Q: What does rVV10 give for tetragonal AuBa2Sb (P4/mmm, tetragonal)?
A: The calculated energy band gap is 0.00 eV.

Task: estimate the HISS result for orthorhombic ZnPdMg2 (Immm, orthorhombic).
Answer: calculated energy band gap 0.00 eV

Task: estimate the HSE06 result for SrCaBiSbO6 (P222).
Answer: calculated energy band gap 3.21 eV

Task: estimate the HSE06 result for rhombohedral IrTlO3 (R-3, rhombohedral).
Answer: calculated energy band gap 0.75 eV

Task: estimate the HSE06 result for triclinic C2H18CdN2O12S2 (P-1, triclinic).
Answer: calculated energy band gap 6.71 eV

Task: estimate the PBEsol+DMFT result for tetragonal Co3Pd2 (I4/mmm, tetragonal).
Answer: calculated energy band gap 0.00 eV

Task: estimate the HSE06 result for VTe3 (Cmcm).
Answer: calculated energy band gap 0.00 eV

Q: What does HSE06 give for HgNiOsO6 (P312)?
A: The calculated energy band gap is 0.82 eV.

Q: What does HSE06 give for NaLuS2 (R-3m)?
A: The calculated energy band gap is 3.28 eV.

Q: What does r2SCAN-L give for trigonal Mo3NbSe7Te (P3m1, trigonal) (under biaxial strain of +1% in the (0001) plane)?
A: The calculated energy band gap is 0.00 eV.

Q: What does HSE06 give for the (11-20) trigonal Zn2MgP2 surface (P-3m1, trigonal) (slab thickness = 9.8 Å)?
A: The calculated energy band gap is 1.29 eV.

Task: estimate the HSE06 result for NaCd2MnBr8 (P2/m).
Answer: calculated energy band gap 1.29 eV

Task: estimate the r2SCAN result for monoclinic ordered InBr0.5Cl0.5 (Pm, monoclinic).
Answer: calculated energy band gap 1.30 eV

Q: What does HSE06 give for YZrIr2Al (F222)?
A: The calculated energy band gap is 0.00 eV.

Q: What does r2SCAN give for Ca3In2Ga3 (Cmcm)?
A: The calculated energy band gap is 0.00 eV.

Task: estimate the HSE06 result for Ag(NO3)2 (C2/c).
Answer: calculated energy band gap 1.54 eV

Q: What does r2SCAN0 give for KBiSe2 (R-3m)?
A: The calculated energy band gap is 2.54 eV.
Measurements on KBiSe2 (R-3m) find an optical gap of 1.09 eV (at room temperature, by diffuse reflectance, on a powder).

Q: What does DD-RSH-CAM give for tetragonal ordered Ga0.5Al0.5N (I-42d, tetragonal)?
A: The calculated energy band gap is 4.79 eV.

Q: What does r2SCAN give for Ca2ScIrO6 (P21/c)?
A: The calculated energy band gap is 0.00 eV.

Task: estimate the PBEsol result for the (001) surface of Cu2RhSe4 (P2/m) (5.7 Å film).
Answer: calculated energy band gap 0.00 eV

Task: estimate the HISS result for orthorhombic PtMoSi (Pnma, orthorhombic).
Answer: calculated energy band gap 0.00 eV

Q: What does HSE06 give for rhombohedral Fe3LiCs2F12 (R-3m, rhombohedral)?
A: The calculated energy band gap is 4.25 eV.

Task: estimate the an optimally tuned hybrid result for B1 lithium chloride (based on the r2SCAN crystal structure).
Answer: calculated energy band gap 9.88 eV
Experimentally, it has a band gap of 9.5 eV (NaCl structure, approximate value).

Q: What does HSE06 give for zinc-blende beryllium selenide (external pressure of 10 GPa)?
A: The calculated energy band gap is 3.27 eV.
Measurements on BeSe (F-43m) at ambient pressure find a band gap of 4.0 eV.

Task: estimate the LDA result for tetragonal AlB2N3 (P-4m2, tetragonal) (external pressure of 1.5 GPa).
Answer: calculated energy band gap 2.23 eV

Task: estimate the HSE06 result for monoclinic ZnBaSbF7 (P2_1/c, monoclinic).
Answer: calculated energy band gap 5.90 eV

Task: estimate the HSE06 result for Ba2SrTi3O9 (Cmm2).
Answer: calculated energy band gap 3.32 eV

Task: estimate the HSE06 result for orthorhombic Al3CuPtCo (Pmm2, orthorhombic).
Answer: calculated energy band gap 0.00 eV

Task: estimate the HSE06 result for tetragonal AuRhY2C (P4/mmm, tetragonal).
Answer: calculated energy band gap 0.00 eV

Task: estimate the r2SCAN+rVV10 result for Na3Pm3HfS8 (R-3m) (remark: 4f levels left out).
Answer: calculated energy band gap 2.16 eV

Task: estimate the r2SCAN result for hexagonal MnLa3Si5 (P-62c, hexagonal).
Answer: calculated energy band gap 0.00 eV

Task: estimate the HSE06 result for KRbCu2C4 (P4/mmm) (2 + 2 superlattice).
Answer: calculated energy band gap 3.14 eV